DFT results

formula  symmetry  system  measured  method  remark  result
HgZnSi2O6  P3m1  -  -  r2SCAN  doubtful: the gap is so narrow that the bands may be inverted  m_e* 0.15 m_e
Ba4Cu  Pm-3m, No. 221  using the Ba4Pt cell parameters  -  r2SCAN+D3(BJ)-ATM  -  density of electronic states g(E) within roughly 0.2 eV on either side of the Fermi level 1.026 states/eV per atom
rock-salt CrN  Fm-3m  (111) surface, ending in half a plane of Cr over N  -  r2SCAN  -  scalar surface stress ½ Tr f (positive if tensile) 0.1 N/m
CuSiAsS  R3m, No. 160  -  -  r2SCAN  -  max. thickness-shear k² 0.3 %; maximum e_31,f 0.14 C/m2; maximum thin-film energy harvesting figure of merit 0.2 GPa
NbS (niobium monosulfide)  Pm-3m, No. 221  -  NbS (P-6m2): volume = 15.55 Å³/atom (diffraction)  SevenNet-0 (machine-learned potential)  -  mean atomic volume 18.4 Å3/atom
Ca2FeO3  Immm, No. 71  -  -  PBEsol+DMFT  not the ground state  maximum dynamically screened moment of a d shell in the paramagnetic state 3.877 μB; largest instantaneous d-shell moment m_inst 3.894 μB
Ca2MgZn3Sn4  P-4m2, No. 115  -  -  r2SCAN  -  calculated fundamental gap including spin–orbit effects 0.00 eV
Sn19.7Ga9.1Zn9.1O62.1 glass  -  -  -  r2SCAN with HSE06's shift  a learned potential made the glass  n at 633 nm 2.031